r2SCAN+rVV10 run on CuKTe (space group No. 194), gap: own, wavelength: 589, thickness: 500 finished: calculated offset of the absorption edge above E_g = 0.05 eV, calculated Kane energy at the minimum direct band gap = 5.22 eV, spread in the absorption edge across light polarizations = 1.77 eV, absorption coefficient at 589 nm = 8.40 per μm, theoretical maximum solar cell efficiency for a film 500 nm thick = 30.7 %, n(589 nm) = 2.77
CHGNet 0.3.0 (machine-learned potential) run on LiMg6GaO8 (space group P4/mmm) finished: V/N = 10 Å³ per atom
PET-OMAD-S (machine-learned potential) run on L10 AuCu (space group P4/mmm) finished: V/N = 14 Å³ per atom [lab value: volume 14.39 Å³/atom (diffraction)]
r2SCAN meta-GGA run on BeZrF6 (space group Fm-3m) finished: mass per unit volume = 3.36 g/cm^3, formation energy with respect to competing phases = 133 meV per atom, cohesive energy = 5.55 eV atom⁻¹
r2SCAN meta-GGA run on Fe4MnLi3O8 (space group No. 1) finished: ΔH_f = -1.8 eV atom⁻¹
SevenNet-l3i5+D3(BJ) (machine-learned potential) run on KN3 (space group No. 166) finished: lowest q = 0 optical phonon frequency ν_opt (minus sign if imaginary) = 119.8 cm^-1
r2SCAN+D3(BJ) run on Zn2SSe (space group P-4m2), +1.5% biaxial strain in the (001) plane finished: energy relative to the unstrained structure = 2.456 meV per atom, average of the two in-plane principal stresses (tension taken as positive) = 1.286 GPa
r2SCAN+rVV10 run on CsCu2ScBr6 (space group P-1) finished: ΔH_f = -1.3 eV atom⁻¹
r2SCAN meta-GGA run on LiMoCrAl5 (space group P4/mmm) finished: calculated band gap = 0.0 eV
r2SCAN+rVV10 run on Y2TlO3Cl3 (space group No. 164) finished: calculated band gap = 1.6 eV
DFT (PBEsol) run on NbTi2C2N (space group No. 107) finished: mass per unit volume = 6.196 g/cm^3, average nearest-neighbor distance ⟨d_NN⟩ = 2.115 Å, lattice parameter a = 3.062 Å, c-axis length = 12.96 Å, ⟨d⟩ from the Nb site to its 6 NNs = 2.174 Å
r2SCAN+rVV10 run on TlLi3Cl6 (space group No. 5) finished: lowest optical phonon frequency = 73 cm^-1, highest zone-centre vibrational frequency including the LO shift = 358 cm^-1, total hyperbolic bandwidth = 155 cm^-1, lowest IR-active phonon frequency = 80 cm^-1
DFT-LDA run on TiCl2 (space group Fm-3m) finished: maximum local spin moment = 1.647 μ_B
r2SCAN+rVV10 run on Bi2PbSi2O8 (space group No. 166) (remark: without LO-TO splitting) finished: highest phonon wavenumber at q = 0 (without LO–TO splitting) = 896 cm^-1
r2SCAN+rVV10 run on Mn2Rb3As2Cl (space group No. 107) finished: mass per unit volume = 3.82 g/cm^3, cohesive energy = 3.13 eV atom⁻¹
r2SCAN meta-GGA run on AlPt2Ta (space group No. 123) finished: incompressibility = 233 GPa